Ti$_{0.37}$Hf$_{0.32}$Al$_{0.31}$O$_{1.845}$ glass by r²SCAN+rVV10 (remark: a learned potential made the glass) -> vibrational entropy at 300 K 2.03 k_B per atom, zero-point energy 77.2 meV/atom
Mg$_6$Ga$_3$Sn in P2$_1$/c, No. 14 by DFT (r2SCAN) -> energy above hull 122 meV/atom, cohesive energy 2.28 eV/atom, states at Fermi level 0.24 per eV per atom, unenhanced Sommerfeld coefficient 5.7 mJ/(mol K²), density 3.69 g/cm³, formation energy with spin-orbit coupling -0.072 eV/atom
hexagonal FeGe in P6/mmm, No. 191 by PBEsol+DMFT -> electronic heat capacity coefficient γ 51.70 mJ/(mol K²); vs expt.: FeGe (P213): Sommerfeld coefficient = 10.6 mJ/(mol K²) (at low temperatures, from the heat capacity, on single crystals)
FeRh$_2$Se$_4$ in C2/m, No. 12 by DFT (r2SCAN) -> isochoric heat capacity (50 K) 48.3 J/(mol K), isochoric heat capacity (100 K) 113.4 J/(mol K), isochoric heat capacity (200 K) 154.7 J/(mol K), isochoric heat capacity (298 K) 165.2 J/(mol K), isochoric heat capacity (600 K) 172.2 J/(mol K), isochoric heat capacity (1000 K) 173.6 J/(mol K)
Sc$_4$NiPd$_2$Ag in R$\bar{3}$m, No. 166 by DFT (r2SCAN) -> energy above hull 15 meV/atom, cohesive energy 4.60 eV/atom, states at Fermi level 0.66 per eV per atom, unenhanced Sommerfeld coefficient 12.40 mJ/(mol K²), density 6.51 g/cm³
Ga$_2$O(PO$_4$) in P$\bar{1}$, No. 2 by DFT (r2SCAN) -> isochoric heat capacity (50 K) 17.6 J/(mol K), isochoric heat capacity (100 K) 52.0 J/(mol K), isochoric heat capacity (200 K) 104.0 J/(mol K), isochoric heat capacity (298 K) 135.2 J/(mol K), isochoric heat capacity (600 K) 175.2 J/(mol K), isochoric heat capacity (1000 K) 189.6 J/(mol K)
Zr$_6$O$_2$N in Pnnm, No. 58 by DFT (r2SCAN) -> energy above hull 20 meV/atom, cohesive energy 6.72 eV/atom, states at Fermi level 0.50 per eV per atom, unenhanced Sommerfeld coefficient 10.62 mJ/(mol K²), density 6.84 g/cm³
CuGa in C2/m by DFT (r2SCAN) -> energy above hull 54 meV/atom, cohesive energy 3.43 eV/atom, states at Fermi level 0.20 per eV per atom, unenhanced Sommerfeld coefficient 0.96 mJ/(mol K²), density 7.90 g/cm³
Ca$_2$PtZn$_2$ in C2/m, No. 12 by DFT (r2SCAN) -> energy above hull 25 meV/atom, cohesive energy 3.17 eV/atom, states at Fermi level 0.54 per eV per atom, unenhanced Sommerfeld coefficient 6.40 mJ/(mol K²), density 5.99 g/cm³, formation energy with spin-orbit coupling -0.600 eV/atom
Zr6BAs2 in P-62m by DFT (r2SCAN) -> energy above hull 15 meV/atom, cohesive energy 6.01 eV/atom, states at Fermi level 0.24 per eV per atom, unenhanced Sommerfeld coefficient 5.04 mJ/(mol K²), density 6.96 g/cm³
Pd$_2$Au$_8$In in C2/m, No. 12 by DFT (r2SCAN) -> energy above hull 59 meV/atom, cohesive energy 3.57 eV/atom, states at Fermi level 0.33 per eV per atom, unenhanced Sommerfeld coefficient 8.7 mJ/(mol K²), density 16.63 g/cm³, formation energy with spin-orbit coupling -0.118 eV/atom
MoAu5 in Amm2 by PBEsol+DMFT -> electronic heat capacity coefficient γ 25.026 mJ/(mol K²)